{"formula": "Li6UO6", "sg": "R-3m", "case": "+1% uniaxial strain along [1-100]", "xc": "MACE-MPA-0 (machine-learned potential)", "V/N [Å³/atom]": 12, "expt.": "unstrained Li6UO6 (R-3m): volume 11.35 Å³/atom (diffraction)"}
{"formula": "GeSi3", "sg": "I-42d", "case": "-1.5% uniaxial strain along [100]", "xc": "DFT (PBEsol)", "V/N [Å³/atom]": 21}
{"formula": "Al4 Pd1 Sc5", "sg": "P4/mmm, no. 123", "xc": "r2SCAN meta-GGA", "V/N [Å³/atom]": 19}
{"formula": "B1 V1", "sg": "I41/amd, no. 141", "case": "under 10 GPa", "xc": "CHGNet 0.3.0 (machine-learned potential)", "V/N [Å³/atom]": 9, "expt.": "B1 V1 (Cmcm) at ambient pressure: volume 9.43 Å³/atom (diffraction)"}
{"formula": "ordered BiTe0.5Se0.5", "sg": "R-3m, no. 166", "xc": "r²SCAN+rVV10", "V/N [Å³/atom]": 30}
{"formula": "ordered In0.25Ga0.75As0.5Sb0.5", "sg": "Amm2, no. 38", "case": "under 8 GPa", "xc": "HSE06 hybrid DFT", "V/N [Å³/atom]": 25}
{"formula": "ordered AlSe0.5S0.5", "sg": "Cmme, no. 67", "case": "superlattice with 2/2 periodicity", "xc": "DFT (PBEsol)", "V/N [Å³/atom]": 18}
{"formula": "As4 La2 Mg1 Pd3", "sg": "P-4m2, no. 115", "xc": "r2SCAN meta-GGA", "V/N [Å³/atom]": 20}
{"formula": "ordered In0.4Ga0.2Al0.4N", "sg": "R3m, no. 160", "xc": "MACE-MPA-0 (machine-learned potential)", "V/N [Å³/atom]": 13}
{"formula": "Nb1 S1 Sb1", "sg": "Immm, no. 71", "xc": "r2SCAN meta-GGA", "V/N [Å³/atom]": 20}
{"formula": "Tl3SbF6", "sg": "R3", "xc": "HSE06 hybrid DFT", "V/N [Å³/atom]": 21}
{"formula": "ordered Mg0.4Hg0.4Zn0.2Se", "sg": "R3m, no. 160", "xc": "r2SCAN meta-GGA", "V/N [Å³/atom]": 27}
{"formula": "Ge6 Sn1 Te8", "sg": "R-3, no. 148", "xc": "r²SCAN+rVV10", "V/N [Å³/atom]": 31}
{"formula": "Na3 Tb1 Te6 Y2", "sg": "C2/m, no. 12", "xc": "r²SCAN+rVV10", "V/N [Å³/atom]": 31}
{"formula": "C2 Ta1 Zr1", "sg": "C2/m, no. 12", "xc": "DFT (PBEsol)", "V/N [Å³/atom]": 12}
{"formula": "Ca2 O4 Pd1", "sg": "Cmmm, no. 65", "xc": "WC", "V/N [Å³/atom]": 14}
{"formula": "Pt2 S2 Se4 Ti1", "sg": "P3m1, no. 156", "case": "under 1 GPa", "xc": "GFN1-xTB (tight binding)", "remark": "doubtful: it relaxed to a cell whose proportions differ from the given one's by over 8%", "V/N [Å³/atom]": 18}
{"formula": "ordered Mg0.2Hg0.8S0.2Te0.8", "sg": "I-4m2, no. 119", "case": "under 3 GPa", "xc": "r2SCAN meta-GGA", "V/N [Å³/atom]": 31}
{"formula": "KCuGe", "sg": "P213", "xc": "r2SCAN meta-GGA", "V/N [Å³/atom]": 24}
{"formula": "GaSe", "sg": "C2/m", "xc": "vdW-DF-cx", "V/N [Å³/atom]": 24, "expt.": "GaSe (P63/mmc): volume 24.24 Å³/atom (diffraction)"}
{"formula": "ordered CaPd2Ge0.5Si0.5", "sg": "P-3m1, no. 164", "xc": "r2SCAN meta-GGA", "V/N [Å³/atom]": 19}
{"formula": "Mg1 S1", "sg": "P3m1, no. 156", "xc": "r2SCAN meta-GGA", "V/N [Å³/atom]": 23, "expt.": "Mg1 S1 (Fm-3m): volume 17.61 Å³/atom (diffraction)"}
{"formula": "Bi1 C1 O3", "sg": "R-3m, no. 166", "xc": "r²SCAN+D3(BJ)", "V/N [Å³/atom]": 13}
{"formula": "Ge1 Ni2 Si1 Y1", "sg": "Pma2, no. 28", "case": "superlattice with 2/2 periodicity", "xc": "MACE-MPA-0 (machine-learned potential)", "V/N [Å³/atom]": 16}